Compound & Symmetry & System & Functional & Result & experiment \\
\hline
Ti2InC & P63/mmc & - & r2SCAN & field gradient Vzz (Ti) 2.80 ×10²¹ V/m²; field gradient's asymmetry (Ti) 0.00; quadrupole coupling size (Ti) 16.7 MHz; highest NQR line (Ti) 3.58 MHz; field gradient Vzz (In) -24.0 ×10²¹ V/m²; field gradient's asymmetry (In) 0.00 & - \\
Zr3TiRh4 & P4/mmm & Hf substituting for Zr (12-fold site), 1 in 12 & r2SCAN & substitution energy -0.15 eV & - \\
InSb2S4Cl & C2/m & - & r2SCAN+rVV10 & density 3.51 g/cm³; energy above competing phases 60 meV/atom; cohesive energy 3.29 eV/atom & - \\
Cu(O2)F & Pmn2_1 & - & HSE06 & sizes of the largest moments within atomic spheres (Cu) 0.70 μB; sizes of the largest moments within atomic spheres (O) 0.36 μB & - \\
tetragonal PbTiO3(100) on top of MgTe(11-20) & - & - & r2SCAN+rVV10 & work of separation 0.82 J/m²; shortest distance across 2.06 Å; interface dipole -1.73 eV & - \\
K10O3I4 & I4/mmm & - & r2SCAN+rVV10 & electrons per atom (filled shells, K 3p) 6.0; band centre from the valence band top (filled shells, K 3p) -14.10 eV; electrons per atom (filled shells, O 2p) 5.4; band centre from the valence band top (filled shells, O 2p) -0.46 eV; electrons per atom (filled shells, I 5p) 5.7; band centre from the valence band top (filled shells, I 5p) -3.72 eV & - \\
Ca2Sb2O7 & Fd-3m & - & r2SCAN & energy above hull 27 meV/atom; cohesive energy 4.98 eV/atom; density 5.23 g/cm³; formation energy with spin-orbit coupling -2.325 eV/atom & - \\
ZrTaCu & P4/nmm & - & r2SCAN & absorption of a small sphere in water (400 to 700 nm) 12 μm²/μm³; absorption of a small sphere in water (700 to 1350 nm) 5.7 μm²/μm³ & - \\
La3Ni2Al3 & Cmcm & - & r2SCAN & bulk modulus 53 GPa & - \\
Y8Cu2S & C2/m & - & r2SCAN & states at the Fermi level 0.74 per eV per atom & - \\
CrFe2PtN & P4/mmm & - & r2SCAN & shear modulus 69.2 GPa; Young's modulus 184 GPa; Poisson ratio 0.33; density 10.5 g/cm³; hydrostatic bulk modulus 182 GPa; universal anisotropy index 2.3 & - \\
La2AuZnAg2 & Cm & - & HSE03 & calculated band gap 0.00 eV & - \\
Al2O3 & P1 & - & HSE06 & calculated band gap 6.13 eV & Al2O3 (α (sapphire), R-3c): band gap 8.8 eV \\
Pd2Au5AgHg & P-1 & P-1 order with 0% unlike pairs & PET-MAD-S 1.6 (machine-learned potential) & volume 17.5 Å³ per atom & - \\
tetragonal Zn3P2 & - & - & GW (G0W0 from r2SCAN) & calculated smallest direct gap 0.989 eV & band gap 1.51 eV (300 K) \\
YRhZnSi2 & I-4m2 & - & r2SCAN & absorption of a small sphere in water (400 to 700 nm) 16 μm²/μm³; absorption of a small sphere in water (700 to 1350 nm) 6.5 μm²/μm³ & - \\
Tl3WO3F3 & R3 & at a pressure of 8 GPa & AM05 & hole mass (harmonic mean over directions) 1.644 m_e & - \\
LiSrLaTi3O9 & P3m1 & - & r2SCAN & nearest neighbours (Ti–O) 1.85 Å; nearest neighbours (Li–O) 2.09 Å; nearest neighbours (La–O) 2.59 Å; nearest neighbours (Sr–O) 2.67 Å & - \\
UPdBi2 & P4/nmm & - & PET-OMat-S (machine-learned potential) & volume 25.3 Å³ per atom & - \\
(110) CdTeO2F2 surface & Cmcm & - & r2SCAN & surface energy 0.45 J/m² & - \\
SrMg11Ni & C2/m & neutral missing nickel atom, 52-atom supercell, elemental reference states & SevenNet-l3i5 (machine-learned potential) & defect formation energy 0.70 eV & - \\
K3NO4 & Pnma & - & r2SCAN & nearest neighbours (N–O) 1.39 Å; nearest neighbours (K–O) 2.54 Å & - \\
Pnna BiTaO4(010) on P63mc AlN(11-20) & - & - & r2SCAN+rVV10 & work of separation 1.56 J/m²; shortest distance across 1.90 Å; interface dipole -2.24 eV & - \\
VNbB3 & Cmcm & substitutionally disordered alloy & r2SCAN & volume 9.2 Å³ per atom & - \\